Computed values

Compound & Space group & System & Method & Result & experiment \\
\hline
Ru2MoAl & P4/mmm & - & r2SCAN & V/N 13.9 Å^3/atom & - \\
KCd(CO3)F & P-6c2 & - & HSE06 & theoretical band-gap energy 4.94 eV & KCd(CO3)F (P-6m2): optical gap 5.46 eV (powder, UV-vis diffuse reflectance) \\
MnFe & Pmmn & - & r2SCAN & real part of the dielectric function at 633 nm -0.71; imaginary part of the dielectric function at 633 nm 26 & - \\
CuSeO4 & C2221 & - & HSE06 & theoretical band-gap energy 3.78 eV & - \\
RbKMoS4 & P21/m & - & r2SCAN with spin–orbit coupling & r2SCAN Eg w/ SOC 1.80 eV & - \\
BiSc4Te3 & Cmmm & - & r2SCAN+rVV10 & incompressibility 68 GPa & - \\
YB2C2 & P4/mbm & free holes & HSE06 with spin–orbit coupling & thermopower S with 1e+18 carriers/cm³ at 900 K -12 uV/K; thermopower S with 1e+19 carriers/cm³ at 900 K -12 uV/K; thermopower S with 1e+20 carriers/cm³ at 900 K -12 uV/K; thermopower S with 1e+21 carriers/cm³ at 900 K -13 uV/K & - \\
Ni3InAs & Pmmn & - & r2SCAN & (ρλ)_max (worst transport axis) 24.8 ×10⁻¹⁶ Ω m² & - \\